At the r²SCAN level, YCu<sub>2</sub>In (Pmma) shows a worst-axis ρ<sub>0λ</sub> of 23.3 ×10⁻¹⁶ Ω m².
According to r²SCAN, Na<sub>3</sub>IrO<sub>4</sub> (Cmmm) (at T = 600 K) has a lattice heat conductivity of 3.8 W/m·K, a k<sub>L</sub> (no isotope scattering) of 3.8 W/m·K, a κ<sub>lat</sub> (grain size 100 nm) of 3.1 W/m·K, a lattice thermal diffusivity of 1.1 mm²/s, a volumetric heat capacity at constant volume of 3.37 MJ/(m³ K) and a heat-capacity-weighted anharmonic linewidth-to-frequency ratio in percent of 7.1.
According to r²SCAN, Gd<sub>6</sub>OsO<sub>12</sub> (R-3) has a magnetisation μ<sub>0M</sub> of 0.70 T.
According to r²SCAN, Y<sub>3</sub>NiPd<sub>2</sub> (P4/mmm) has an yttrium 4d occupation number per atom of 2.1, an E<sub>F</sub>-referenced center of mass of the occupied Y 4d partial DOS of -2.33 eV, a nickel 3d occupation number per atom of 8.9, an E<sub>F</sub>-referenced center of mass of the occupied Ni 3d partial DOS of -1.73 eV, a palladium 4d occupation number per atom of 9.3 and an E<sub>F</sub>-referenced center of mass of the occupied Pd 4d partial DOS of -3.47 eV.
At the r²SCAN level, CrSb2 (Pnnm) shows a bulk modulus B<sub>0</sub> of 67 GPa. In the lab, CrSb2 (I4/mcm) shows a bulk modulus of 77 GPa (synchrotron powder XRD in a diamond anvil cell).
According to HLE17, cubic perovskite KYbF<sub>3</sub> (remark: doubtful) has an orientationally averaged effective hole mass (harmonic average) of 4.410 m_0.
At the r2SCAN+rVV10 level, C<sub>6</sub>H<sub>2</sub>BrF<sub>3</sub> (Pc) shows a formation energy relative to the convex hull of 290 meV per atom, an atomization energy per atom of 5.07 eV atom⁻¹ and a D<sub>calc</sub> of 2.35 g/cm3.
At the r2SCAN+rVV10 level, LiBaPuTe3 (Cmcm) shows an absolute value of the nuclear quadrupole coupling constant of barium of 18.1 MHz and a highest Ba NQR frequency of 9.17 MHz.
At the r²SCAN level, Hf3SnC (Cmcm) shows an elastic stiffness constant C<sub>11</sub> of 256 GPa, an elastic stiffness constant C<sub>12</sub> of 106 GPa, an elastic stiffness constant C<sub>13</sub> of 98.3 GPa, an elastic stiffness constant C<sub>22</sub> of 164 GPa, an elastic stiffness constant C<sub>23</sub> of 110 GPa and an elastic stiffness constant C<sub>33</sub> of 289 GPa.
According to SCAN, Hf<sub>2</sub>TaMn<sub>3</sub> (R-3m) has a D(E) averaged from about 0.2 eV below to about 0.2 eV above E<sub>F</sub> of 0.842 states/eV per atom, a spin polarization near E<sub>F</sub> of -37.57 % and a largest on-site spin moment of 2.232 Bohr magnetons.
According to r2SCAN+rVV10, Ac2HgO2S2 (P-3m1) has a mercury 5d occupation number per atom of 9.9, a DOS-weighted average of E − E<sub>VBM</sub> over occupied Hg 5d states of -6.49 eV, an actinium 6d occupation number per atom of 1.3, a DOS-weighted average of E − E<sub>VBM</sub> over occupied Ac 6d states of -2.16 eV, an actinium 5f occupation number per atom of 0.4 and a DOS-weighted average of E − E<sub>VBM</sub> over occupied Ac 5f states of -1.64 eV.
According to r²SCAN, CsZn4(BO3)3 (P2/c) (at 300 K) has a lattice thermal conductivity κ<sub>L</sub> in the a direction of 1.6 W/m·K, a lattice thermal conductivity κ<sub>l</sub> in the b direction of 2.2 W/m·K and a lattice thermal conductivity along the c axis of 1.5 W/m·K.